compound & space group & system & experiment & functional & remark & result \\
\hline
CsLiSn2 & Fd-3m & - & - & r²SCAN & - & density 4.08 g/cm³; energy above competing phases 23 meV/atom; cohesive energy 2.56 eV/atom \\
SnCuO2 & Cm & sheet, 2 layers & - & MACE-MPA-0 (machine-learned potential) & doubtful: it includes the strain energy of another functional's geometry & cleavage energy 0.3 J/m² \\
trigonal CuGaS$_2$ & P3m1, trigonal & - & - & LDA & - & lowest optical phonon at the zone centre (negative if imaginary) 73.17 cm⁻¹ \\
rock-salt lanthanum monotelluride & Fm$\bar{3}$m, cubic & - & volume = 33.11 Å³/atom (diffraction) & r²SCAN & - & volume 34 Å³ per atom \\